Calculated properties

Compound & Symmetry & Case & experiment & Theory & Remark & Result \\
\hline
monoclinic In3Zn2Sr & C2/m & - & - & DFT (r2SCAN) & - & average volume per atom 24.4 Å³ per atom \\
trigonal MoHfSi2C4 & P3m1 & - & - & hybrid DFT (HSE06) & - & density of electronic states g(E) within roughly 0.2 eV on either side of the Fermi level 0.149 states/eV per atom \\
Cs2CrCl2F4 & I4/mmm & - & - & r²SCAN+U+rVV10 & - & Weiss temperature -1.7 K \\
orthorhombic GaAuBa3 & Fmmm & - & - & DFT (r2SCAN) & - & ω_p 2.63 eV; root mean square (RMS) electron velocity on the Fermi surface 3.37 ×10⁵ m/s; ρ_0λ product 25.8 ×10⁻¹⁶ Ω m²; min. plasma freq. 1.71 eV; Drude plasma energy (maximum over directions) 3.39 eV; product of resistivity and electron mean free path along the most favourable axis 15.9 ×10⁻¹⁶ Ω m² \\
orthorhombic Au7BaGe2 & Cmmm & - & - & DFT (r2SCAN) & - & interband imaginary permittivity ε″ at 0.5 eV 38; interband imaginary permittivity ε″ at 0.75 eV 36; interband imaginary permittivity ε″ at 1 eV 32; interband imaginary permittivity ε″ at 1.25 eV 25; interband imaginary permittivity ε″ at 1.5 eV 22; interband imaginary permittivity ε″ at 2 eV 11 \\
alpha-NiMoO4 & C2/m & +2.4% biaxial strain in the (001) plane & NiMoO4 (C2/m): a = 9.566, b = 8.734, c = 7.649 Å (single crystal, 298 K, X-ray diffraction, on the paper's own axes) & hybrid DFT (HSE06) & - & lattice parameter a 9.829 Å; lattice constant b 8.995 Å; lattice parameter c 7.525 Å; volumetric mass density 4.806 g cm⁻³; mean distance to the closest neighbouring atom 1.818 Å; minimum first-shell distance around Ni 2.015 Å \\
Mg4In3Bi4 & Immm & - & - & r²SCAN+rVV10 & - & formation enthalpy -0.12 eV per atom \\
quadruple perovskite Mn7NaO12 & Im-3 & - & - & r²SCAN+U & - & modulus of rigidity 84.1 GPa; elastic modulus 221 GPa; transverse contraction ratio 0.32; volumetric mass density 5.07 g cm⁻³; hydrostatic bulk modulus 201 GPa; universal anisotropy 0.07 \\
tetragonal Al4NiTiRu2 & P4mm & - & - & PET-OMat-S (machine-learned potential) & - & formation enthalpy -0.59 eV per atom \\
rhombohedral Zn2HgS3 & R3m & - & - & DFT (r2SCAN) & - & formation enthalpy -0.68 eV per atom \\
tetragonal SnHg2CdTe4 & I-4 & - & - & DFT (r2SCAN) & - & hole eff. mass (directional harmonic avg.) 0.651 m_0 \\
Y5PdSe4 & C2/m & - & - & DFT (r2SCAN) & metallic, and in good metals electrons carry most of the heat & Pugh's ratio B/G 1.83; longitudinal elastic wave velocity (v_l) 4.64 km/s; transverse elastic wave velocity v_t 2.61 km/s; Debye-averaged speed of sound 2.90 km/s; Debye characteristic temperature 299 K; lower limit of lattice thermal conductivity 0.66 W m-1 K-1 \\
monoclinic CrI3 (chromium triiodide) & C2/m & - & - & r²SCAN+U+rVV10 & - & average spin moment per Cr atom including induced moments 3 μB \\
monoclinic Zn3AgKO4 & Cm & +2.4% biaxial strain in the (010) plane, other dimensions held & - & DFT (r2SCAN) & - & lowest optical-branch frequency at the BZ center (negative for an imaginary mode) -42.30 cm-1 \\
cubic RhBiSe & P213 & - & - & DFT (r2SCAN) & - & maximum longitudinal piezoelectric stress coefficient 0.23 C/m2; max. longitudinal piezo coefficient d 2.1 pC/N; maximum shear piezoelectric charge constant 3.7 pC/N; hydrostatic piezoelectric strain coefficient (magnitude) 0.0 pC/N; highest longitudinal piezoelectric coefficient g 6.9 mV m/N; highest electromechanical coupling constant K² (thickness mode) 0.1 % \\
(110)-oriented tetragonal AlCu2BSe4 surface & I-4 & terminated by Se over CuAl, from the bulk band edges & - & hybrid DFT (HSE06) & - & surface IP 5.82 eV \\